Pb3TiO6 (P4bm) by PBEsol → mean atomic volume 14.8 Å^3/atom
rhombohedral Na₃AuPo₂ (#167) by HSE06 → computed min. direct gap 2.20 eV
ZnTe, at a pressure of 4 GPa by PBEsol → a 5.937 Å, crystal density 6.127 g cm⁻³, average nearest-neighbor distance 2.571 Å, shortest bond length from Te to its first coordination sphere 2.571 Å, first-shell Te bond distance (max.) 2.571 Å, ΔV/V -6.196 % [measured: ZnTe (F-43m) at ambient pressure: a = 6.101 Å; ZnTe (cubic, F-43m) at ambient pressure: density = 5.72 g/cm³ (298 K)]
tetragonal BiUTe (#139) by PBEsol → Hubbard-I promotion energy of an f electron into empty conduction states 1.1 eV
tetragonal Sr(ClO₄)₂ (#82) by r2SCAN → crystal density 3.06 g cm⁻³, formation energy with respect to competing phases 107 meV/atom, crystal binding energy relative to isolated atoms 3.16 eV/atom [measured: Sr(ClO4)2 (phase not stated): density = 3 g/cm³ (298 K)]
alpha-CdSO₄ by r2SCAN+rVV10 → mean atomic volume 12.0 Å^3/atom [measured: volume = 12.12 Å³/atom (diffraction)]
rock-salt CaS (#225), -0.8% isotropic strain within the (111) plane by PBEsol → mean atomic volume 22.2 Å^3/atom [measured: unstrained CaS (Fm-3m): volume = 23.03 Å³/atom (diffraction)]
rhombohedral Ca₅O(O₂)₄ (#166) by HSE06 → high-frequency dielectric constant ε∞ 2.87, lowest optical phonon frequency at Γ -67 cm⁻¹, maximum phonon frequency ω_max at Γ (with NAC) 998 cm⁻¹
zinc-blende ZnS (F-43m), at 12 GPa by PBEsol → electron effective mass 0.19 mₑ [measured: ZnS (cubic, F-43m) at ambient pressure: electron mass = 0.34 m_e]
tetragonal TlGaSe₂ (#140) by vdW-DF2 → mean atomic volume 30.4 Å^3/atom [measured: volume = 26.01 Å³/atom (diffraction)]
cubic LiCuSb (#216), (1 1 1) surface by r2SCAN → surface energy per unit area 0.76 J/m^2
orthorhombic Ta₂NbN₅ (#63) by the Wannier-Mott model (on r2SCAN's masses and permittivity) → Wannier-Mott exciton radius 21.5 Å, Eb (Wannier-Mott) 0.033 eV
cubic AuAgIn (#216) by PBE → softest optical mode frequency at q = 0 (negative if unstable) 107.0 cm⁻¹
β-NaN₃, -0.8% isotropic strain within the (0001) plane by LDA → E(ε) − E(0) 0.237 meV/atom, average in-plane stress (tensile positive) -0.358 GPa
Tl2Hg2CdTe4 (C2) by PBEsol → crystal density 8.42 g cm⁻³
hexagonal Y₂Os₃Ir (#194) by PBE → bulk modulus B 207 GPa
monoclinic TaP₂ (#12) by LDA → mean atomic volume 15.3 Å^3/atom
α-ThCl₄ by r2SCAN+rVV10 → crystal density 4.71 g cm⁻³, formation energy with respect to competing phases -365 meV/atom, crystal binding energy relative to isolated atoms 4.93 eV/atom [measured: density = 4.64 g/cm³ (tetragonal); ThCl4 (I41/amd): cohesive energy = 4.75 eV per atom (heats of formation)]
cubic ordered Cs₀.₂₅Rb₀.₇₅Au (#221) by PBE → crystal density 5.21 g cm⁻³, formation energy with respect to competing phases 14 meV/atom, crystal binding energy relative to isolated atoms 2.17 eV/atom
tetragonal K₂FeF₇ (#139) by r2SCAN+U → crystal density 2.95 g cm⁻³, formation energy with respect to competing phases 89 meV/atom
tetragonal MgMn₅O₈ (#119) by r2SCAN+U → formation energy -2.20 eV/atom
orthorhombic NaMg₂AlTe₄ (#31) by HSEsol → computed bandgap energy 3.19 eV
beta1-K₂ThF₆ by r2SCAN → formation energy -3.89 eV/atom
K5SrCaP3 (I-4m2) by PBEsol → mean atomic volume 31.7 Å^3/atom